Computed values

SrCaO2 (P4/mmm), electrons
functional: HSE06 + SOC
Seebeck coefficient (1e+18 cm⁻³ doping, 300 K): -522 μV K⁻¹
Seebeck coefficient (1e+19 cm⁻³ doping, 300 K): -326 μV K⁻¹
Seebeck coefficient (1e+20 cm⁻³ doping, 300 K): -145 μV K⁻¹
Seebeck coefficient (1e+21 cm⁻³ doping, 300 K): -38 μV K⁻¹

CuZn(OH)3Cl (P21/m)
functional: r2SCAN+rVV10
computed energy band gap: 1.57 eV

tetragonal manganese iron telluride MnFe₃Te₄ (#111)
functional: DFT (PBEsol)
magnetic moment per atom: 0.04 μB per atom

monoclinic MgPd₅ intermetallic (#12)
functional: r2SCAN meta-GGA
partial DOS of Pd 4d states at E_F per eV and Pd atom: 1.34

orthorhombic magnesium zinc palladium oxide MgZnPdO₄ (#74), calculated at 300 K
functional: r2SCAN meta-GGA
phonon thermal conductivity (κ_ph): 27 W/m·K
lattice thermal conductivity κ_pure of isotopically pure material: 27 W/m·K
lattice thermal conductivity κ_L for 100 nm grains: 11 W/m·K
lattice thermal diffusivity α_L: 9.4 mm²/s
isochoric heat capacity per unit volume: 2.83 MJ/(m³ K)
heat-capacity-weighted anharmonic phonon linewidth as a percentage of frequency: 0.82

YInO3 (Pnma)
functional: MACE-MPA-0 (machine-learned potential)
bulk modulus B_0: 147 GPa

orthorhombic mercury zinc iodide HgZnI₂ (#67)
functional: r2SCAN+rVV10 shifted to the HSE06 gap
computed absorption onset energy minus bandgap: 0.89 eV
optical absorption edge at 10 μm⁻¹ (direct transitions only): 3.65 eV
optical absorption coefficient for vertical transitions at a wavelength of 589 nm: 0.00 per μm
photovoltaic efficiency limit of a 0.5 μm film from direct optical transitions: 1.3 %

cubic ZrN(100)/zircon-type HfSiO₄(110) interface
functional: r2SCAN+rVV10 with HSE06 band edges
remark: this method failed a lab check: a barrier's change between two metals on one substrate
Schottky barrier to the conduction band: 1.86 eV
Schottky barrier to the valence band: 5.43 eV

monoclinic sodium thallium magnesium chloride NaTlMg₂Cl₈ (#10)
functional: r2SCAN meta-GGA
computed energy band gap: 2.13 eV

Zr2GaGe (P21/m)
functional: r2SCAN meta-GGA
shortest Ga–Ge bond length: 2.58 Å
shortest Zr–Ga bond length: 2.77 Å
shortest Zr–Ge bond length: 2.78 Å

Rh(001)–zircon-type HfSiO₄(101) interface
functional: r2SCAN+rVV10
remark: this method failed a lab check: a work of adhesion's change between two substrates
reversible work per unit area to separate the interface into two free surfaces: 1.87 J/m2
work of adhesion (lesser of the work of separation and twice the metal surface energy): 1.87 J/m2
equilibrium contact angle: 113 deg

TaFe2Pd8 (C2/m)
functional: r2SCAN meta-GGA
magnetic moment per atom: 0.69 μB per atom

tetragonal barium gold gallium germanide Ba₂AuGa₄Ge₃ (#115)
functional: r2SCAN meta-GGA
hyperbolic spectral bandwidth Δ(ħω): 0.00 eV
absorptive part ε_2 of the interband dielectric function averaged from 800 to 2500 nm: 34

(100)-oriented triclinic Ca₁₆MnSi₇O₃₂ surface (#1)
functional: r2SCAN meta-GGA
γ_surf: 1.04 J/m2

YbPdCu4 (F-43m), Y substituting for Yb, 1 in 4
functional: r2SCAN meta-GGA
remark: doubtful: the average over energy may be far from the value at the Fermi level itself, and can even change the other way
D(E) averaged from about 0.4 eV below to about 0.4 eV above E_F: 1.759 states/eV per atom

monoclinic strontium magnesium zinc antimonide Sr₄MgZnSb₄ (#8)
functional: r2SCANh
computed energy band gap: 1.38 eV

Zr6AuBi (Pm-3), (110) surface, ending in half a plane of AuBi over 2 Zr
functional: r2SCAN meta-GGA
γ_surf: 1.70 J/m2

Hf2ZrP2 (P4/mbm)
functional: r2SCAN meta-GGA
elastic stiffness constant C11: 267 GPa
elastic stiffness constant C12: 46.4 GPa
elastic stiffness constant C13: 123 GPa
elastic stiffness constant C33: 237 GPa
elastic stiffness constant C44: 98.4 GPa
elastic stiffness constant C66: 92.9 GPa

monoclinic C₁₂H₁₀Cu₂N₄O₈ (#14)
functional: r2SCAN+rVV10
Cu 3d electron count per atom (filled states): 9.3
occupied Cu 3d band centre relative to the VBM: -1.92 eV
C 2p electron count per atom (filled states): 2.2
occupied C 2p band centre relative to the VBM: -6.03 eV
O 2p electron count per atom (filled states): 4.7
occupied O 2p band centre relative to the VBM: -3.51 eV

monoclinic MnInO₃ (indium manganite) (#11)
functional: HSE06 hybrid DFT
computed energy band gap: 2.76 eV

rhombohedral HgPb₃Se₃Te (#160), at 6 GPa
functional: r2SCAN meta-GGA
frequency of the lowest Γ-point optical mode (negative values denote imaginary frequencies): 24.85 cm-1

mohite (dicopper tin trisulfide), -0.5% strain applied along the [001] axis
functional: DFT (PBEsol)
frequency of the lowest Γ-point optical mode (negative values denote imaginary frequencies): 54.53 cm-1

Ruddlesden-Popper Ba2SnO4 (I4/mmm)
functional: HSE06 hybrid DFT
V/N: 16.3 A^3/atom
lab value: volume 16.17 Å³/atom (diffraction)

tetragonal Sc₃ZrPt₁₂ intermetallic (#123)
functional: r2SCAN meta-GGA
partial DOS of Sc 3d states at E_F per eV and Sc atom: 0.14
partial DOS of Zr 4d states at E_F per eV and Zr atom: 0.14
partial DOS of Pt 5d states at E_F per eV and Pt atom: 0.65